PuNi2 (MgCu2 type, Fd-3m, Z = 8) by measurement -> conventional cell volume 364.1 Å³
Be22Mo (face-centred cubic, Fd-3m, 184 atoms per cell) by measurement -> conventional cell volume 1575 Å³
DyTi2Ga4 (YbMo2Al4 type, I4/mmm, 14 atoms per cell) by measurement -> conventional cell volume 247.3 Å³
NaNO3 (R-3c, hexagonal axes, Z = 6, diffraction) by measurement -> conventional cell volume 373.5 Å³
CaMn7O12 (R-3, hexagonal axes, 60 atoms per cell, 293 K, diffraction) by measurement -> conventional cell volume 600.7 Å³
TmPO4 (xenotime, I41/amd, 24 atoms per cell, single crystal, single-crystal X-ray diffraction) by measurement -> conventional cell volume 278.9 Å³
LaOs2 (C15, Fd-3m, 24 atoms per cell) by measurement -> conventional cell volume 463.1 Å³
LaFe4P12 (Im-3, 34 atoms per cell, diffraction) by measurement -> conventional cell volume 480.3 Å³
Fe2P (P-62m, Z = 3, diffraction) by measurement -> conventional cell volume 96.96 Å³
CeZrF7 (P21, 18 atoms per cell, diffraction) by measurement -> conventional cell volume 297.8 Å³
LaClO (P4/nmm, Z = 2, diffraction) by measurement -> conventional cell volume 116.8 Å³
Sc6WO12 (R-3, hexagonal axes, Z = 3, diffraction) by measurement -> conventional cell volume 664.8 Å³
Be (hcp, P63/mmc, 2 atoms per cell, 298 K) by measurement -> conventional cell volume 16.26 Å³
La3MnGaS7 (P63, Z = 2, crystal structure determination) by measurement -> conventional cell volume 544.4 Å³
FeAl (CsCl type (B2), Pm-3m, 2 atoms per cell) by measurement -> conventional cell volume 24.52 Å³
NaSbO3 (Pnma, Z = 4, diffraction) by measurement -> conventional cell volume 224.3 Å³